First-principles data

GGA-PBEsol run on RbCl (Pm-3m) finished: mean high-frequency relative permittivity = 2.752, mean coefficient of linear thermal expansion at T = 300 K = 50.44 ×10⁻⁶ K⁻¹, Grüneisen coefficient at a temperature of 300 K = 2.224, constant-pressure heat capacity (Cp) at 300 K = 53.94 J/(mol K), S at 298.15 K = 94.66 J/(mol K), static refractive index n(0) averaged over directions = 1.659 [expt.: RbCl (Fm-3m): electronic permittivity = 2.19, linear thermal expansion coefficient = 38.13 10⁻⁶/K (powder, 293 to 463 K, X-ray diffraction), heat capacity = 52.41 J/(mol K) (298 K), standard entropy = 95.9 J/(mol K) (298.15 K, evaluated compilation); RbCl (NaCl structure, Fm-3m): Grüneisen parameter = 1.57 (298 K, thermal expansion data); RbCl (cubic, Fm-3m): refractive index = 1.4936 (at 589 nm)]